| Compound | Space group | System | Method | Remark | Result | experiment |
|---|---|---|---|---|---|---|
| intermetallic LaNi3Ir2 | Cmmm, orthorhombic | - | r2SCAN | - | unscreened free-electron (Drude) plasma energy 4.02 eV; unscreened plasma energy (minimum over polarisation directions) 3.58 eV; lowest volume plasmon energy Ep 13.43 eV; −ε′/ε″ (633 nm) 0.30; absorptance averaged over the solar spectrum in the opaque limit 33 %; visible light transmittance of a 10 nm film 17 % | - |
| BeGeN2 | Pna21, orthorhombic | - | G0W0@r2SCAN, with spin-orbit coupling where it matters, averaged at 300 K, over all directions | - | average electron effective mass me* from G0W0 0.352 m_e | - |
| barium niobium oxide (BaNb2O6) | Pbam, orthorhombic | Cl on the O site, 4h site at (0.2, 0.54, 0.5) | DD-RSH-CAM | further charges may be stable | (+/0) donor level above the valence band 4.25 eV; (+/0) donor level below the conduction band 0.88 eV | - |
| intermetallic MnPd3 | R-3m, rhombohedral | - | r2SCAN+rVV10 | - | density of states N(E) averaged over approximately EF ± 0.4 eV 0.741 states/eV per atom; spin polarization around the Fermi energy -20.79 %; largest atomic spin magnetic moment 4.225 Bohr magnetons | MnPd3 (I4/mmm): ordered moment 4 μB (powder, for Mn, neutron diffraction) |
| Ag5F8 | C2/m | - | r2SCAN | - | DOS at EF 0.23 per eV per atom | - |
| K3SrAc2O6 | C2/m | - | r2SCAN | - | D(EF) with spin-orbit interaction 0.41 per eV per atom | - |
| PmH2Br | P-3m1, trigonal | - | r2SCAN+rVV10 shifted to the HSE06 gap | - | n∞ 2.25; high-frequency dielectric constant ε∞ 5.07; refractive index n (λ = 589 nm) 2.41; Δn (long-wavelength limit) 0.165; birefringence Δn at 589 nm 0.277; photon energy at which the direct absorption coefficient reaches 1 μm⁻¹ 2.68 eV | - |
| ZrNbCSn | P-3m1 | - | PBEsol | - | mean atomic volume 16.5 Å³/atom | - |